compound & space group & method & remark & result & experiment \\
\hline
anti-Ruddlesden–Popper Ca4As2O & - & the RPA on formation and cohesion (on PBEsol's orbitals) & from grey As & formation energy in the random phase approximation -1.86 eV atom⁻¹ & - \\
La2Pt2Sb & P4/mbm & the RPA on formation and cohesion (on PBEsol's orbitals) & - & formation energy in the random phase approximation -1.10 eV atom⁻¹ & - \\
monoclinic barium tetraborate (BaB4O7) & No. 5 & the RPA on formation and cohesion (on PBEsol's orbitals) & - & formation energy in the random phase approximation -2.80 eV atom⁻¹; RPA atomization energy per atom 6.18 eV atom⁻¹ & - \\
B2 TiRu & - & the RPA on formation and cohesion (on PBE's orbitals) & - & formation energy in the random phase approximation -0.78 eV atom⁻¹; RPA atomization energy per atom 6.25 eV atom⁻¹ & formation enthalpy = -154 kJ/mol (calorimetry) \\